First-principles data

Task: estimate the r2SCAN with HSE06 band edges result for a cadmium-site vacancy (VCd) in GaCd$_2$AgS$_4$ in Pmn2$_1$ (remark: further charges may be stable).
Answer: number of singly occupied orbitals in the +2 charge state 0.00, number of singly occupied orbitals in the -1 charge state 1 and number of singly occupied orbitals in the -2 charge state 0.00

Task: estimate the r2SCAN result for CuCaBaF$_7$ in P2$_1$/c.
Answer: theoretical minimum direct band gap 1.95 eV

Q: What does r2SCAN+U give for V$_7$Ga$_8$MgO$_{24}$ in P$\bar{3}$m1?
A: The K$_0$ is 212 GPa.

Q: What does HSE06 give for Al on Zn's site next to a vacancy of Se in zinc-blende ZnSe in F-43m (remark: the host may rearrange around Al_Zn–v_Se(-1))?
A: The association energy (positive = bound) for Al$_\text{Zn}^{1+}$ + V$_\text{Se}^{0}$ + 2 e⁻ → (Al$_\text{Zn}$-V$_\text{Se}$)$^{1-}$ is 0.82 eV.

Task: estimate the G0W0@r2SCAN (with r2SCAN's spin-orbit coupling added) result for AgBS$_2$ in I$\bar{4}$2d.
Answer: theoretical E$_g$^dir (G0W0+SOC) 3.33 eV and theoretical energy difference between the lowest direct and fundamental quasiparticle gaps (G₀W₀ including spin–orbit coupling) 0.17 eV

Task: estimate the HSE06 result for BeKAsO$_4$ in I$\bar{4}$.
Answer: theoretical energy gap 6.5 eV

Task: estimate the LDA result for SbRh$_3$ in Pm$\bar{3}$m (under biaxial strain of +2.4% in the (001) plane).
Answer: lowest q = 0 optical phonon frequency ν$_{opt}$ (minus sign if imaginary) 103.3 cm-1

Q: What does r2SCAN give for Ca$_4$Po$_3$Te in Pm$\bar{3}$m (under biaxial strain of +3.6% in the (001) plane)?
A: The strain energy per atom is 22.10 meV atom⁻¹ and the average of the two in-plane principal stresses (tension taken as positive) is 2.607 GPa.

Task: estimate the HSE06 result for a randomly mixed alloy of SnSe$_{0.25}$S$_{0.75}$ in Pnma.
Answer: theoretical band-gap energy (incl. SOC) 1.14 eV, theoretical minimum direct band gap 1.45 eV and theoretical bandgap bowing coefficient b -0.08 eV
Experiment gives SnS0.75Se0.25 (alloy, orthorhombic, Pnma) a smallest direct gap of 1.2 eV (film, UV-Vis transmission).

Q: What does r2SCAN give for La3Au4Ga4 in Immm?
A: The mean La Bader volume is 22.8 Å3, the mean Au Bader volume is 27.3 Å3 and the mean Ga Bader volume is 18.4 Å3.

Q: What does r2SCAN give for Pt$_4$Y$_3$Si$_6$ in P2$_1$/m?
A: The mean Y Bader volume is 14.8 Å3, the mean Pt Bader volume is 25.1 Å3 and the mean Si Bader volume is 14.1 Å3.

Task: estimate the r2SCAN+U result for Y2CuPdO6 in P21/c.
Answer: hull distance 37 meV atom⁻¹ and ρ$_{calc}$ 6.49 g/cm^3

Task: estimate the r2SCAN+rVV10 result for (C2H10N2)(C4H2O4) in P-1.
Answer: K/μ 3.41, longitudinal speed of sound 5.02 km/s, transverse elastic wave velocity v$_t$ 2.31 km/s, average sound velocity 2.60 km/s, Debye temperature 389 K and minimum lattice thermal conductivity 1.4 W m-1 K-1

Q: What does r2SCAN give for AgMoO3F in P21/m?
A: The ε$_s$ is 16.

Q: What does r2SCAN give for CaLa3Ni8 in R3m?
A: The elastic constant C$_{11}$ is 153 GPa, the elastic constant C$_{12}$ is 87.1 GPa, the elastic constant C$_{13}$ is 82.7 GPa, the elastic constant C$_{33}$ is 157 GPa, the elastic constant C$_{44}$ is 28.8 GPa and the elastic constant C$_{14}$ is -4.2 GPa.

Q: What does r2SCAN+rVV10 give for tetragonal SnO(001) with an orthorhombic SrV$_2$O$_6$(001) overlayer?
A: The work of separation W$_{sep}$ is 0.27 J m-2, the minimum distance across the interface d$_{min}$ is 3.08 angstrom and the interface dipole potential is 0.35 eV.

Task: estimate the r2SCAN+rVV10 result for C$_{12}$H$_{12}$AgK$_5$N$_2$O$_{22}$S$_4$ in P$\bar{1}$.
Answer: closest O–H contact distance 0.97 angstrom, closest C–H contact distance 1.08 angstrom, closest O–N contact distance 1.24 angstrom, closest C–O contact distance 1.26 angstrom, d$_{NN}$(C–C) 1.37 angstrom and closest O–S contact distance 1.46 angstrom

Task: estimate the r2SCAN result for Ru$_4$Cu$_3$LaO$_{12}$ in Im$\bar{3}$.
Answer: per-atom electron population of the occupied Ru(4d) states 6.1, centroid of the occupied Ru 4d PDOS (E$_F$ = 0) -3.56 eV, per-atom electron population of the occupied O(2p) states 4.9 and centroid of the occupied O 2p PDOS (E$_F$ = 0) -5.19 eV

Q: What does r2SCAN give for Ca2Rh2Si in C2/c?
A: The V/N is 20 Å³ per atom.

Task: estimate the r2SCAN result for KCdZn2(BO3)2F in P-31c.
Answer: magnitude of the B quadrupole coupling constant 2.56 MHz, max. NQR freq. (B) 1.28 MHz, electric field gradient V$_{zz}$ at O 5.80 ×10²¹ V/m², oxygen electric field gradient (EFG) asymmetry parameter 0.85, magnitude of the O quadrupole coupling constant 3.59 MHz and max. NQR freq. (O) 0.973 MHz

Q: What does r2SCAN+rVV10 give for BiBaP in Cmcm?
A: The interband part of Im ε(ω) at a photon energy of 3 eV is 5.4 and the interband part of Im ε(ω) at a photon energy of 5 eV is 6.4.

Q: What does r2SCAN give for ThCoGa in P-62m?
A: The Th 6d projected DOS at the Fermi level (states/eV per Th atom) is 0.53, the Th 5f projected DOS at the Fermi level (states/eV per Th atom) is 0.24, the Co 3d projected DOS at the Fermi level (states/eV per Co atom) is 0.65, the Ga 4s projected DOS at the Fermi level (states/eV per Ga atom) is 0.036 and the Ga 4p projected DOS at the Fermi level (states/eV per Ga atom) is 0.38.

Task: estimate the r2SCAN+U result for YFeIrO6 in P-31c.
Answer: hull distance 168 meV atom⁻¹, ρ$_{calc}$ 6.92 g/cm^3 and formation energy per atom including spin-orbit coupling -1.799 eV atom⁻¹

Task: estimate the PBEsol result for Pd2NiAu3Sn6 in C2/m (remark: without LO-TO splitting).
Answer: highest optical phonon frequency at Γ 206 cm-1